Computed values

formula & space group & method & bulk modulus K [GPa] & expt. \\
\hline
CCd2Th3 & P4_132 & r²SCAN & 83 & - \\
Sr2SnS4 & Ama2 & r²SCAN+rVV10 & 38 & - \\
rock-salt zirconium nitride & - & r²SCAN & 264 & bulk modulus 216 GPa (single crystal, from measured single-crystal elastic constants) \\
scandium(III) telluride & Fdd2 & r²SCAN+rVV10 & 36 & - \\
copper(III) oxide & Fdd2 & r²SCAN & 118 & - \\
cesium uranyl chloride & C2/m & r²SCAN+rVV10 & 19 & - \\
SrCrC2 & P63/mmc & GGA-PBEsol & 132 & - \\
Co2MoNb3 & Fmm2 & r²SCAN & 226 & - \\
Ca4MgAg & F-43m & r²SCAN & 26 & - \\
La3Ge3Br2 & C2/m & r²SCAN+rVV10 & 61 & - \\
CoHfP & P-62m & GGA-PBEsol & 218 & - \\
BiBrCa2 & C2/c & r²SCAN & 27 & - \\
AuPt5Y2 & Pbam & r²SCAN & 176 & - \\
Co2RuV & P4/mmm & SOGGA & 293 & - \\
AgAsSe3Sn & P2_1/m & r²SCAN+rVV10 & 31 & - \\
O8Sr2Te3 & C2/c & r²SCAN & 19 & - \\
triclinic iron vanadate & - & r²SCAN+U & 97 & bulk modulus 80 GPa (give or take 4, by x-ray diffraction under pressure, on a single crystal) \\
ScZr2 & Cmcm & r²SCAN & 82 & - \\
Au4BiMg5 & P4/mmm & r²SCAN & 74 & - \\
Mg2Zn4SeTe5 & P3m1 & PET-OMat-S (machine-learned potential) & 39 & - \\
AlNTi2 & R-3m & r²SCAN & 163 & AlNTi2 (H phase): bulk modulus 169 GPa (from compression to about 50 GPa) \\
Ge4La2Pt3V & P-4m2 & r²SCAN & 127 & - \\
CaGe5P6Se18 & P1 & r²SCAN+rVV10 & 23 & - \\
HfRu5Zr4 & P4/mmm & r²SCAN & 196 & - \\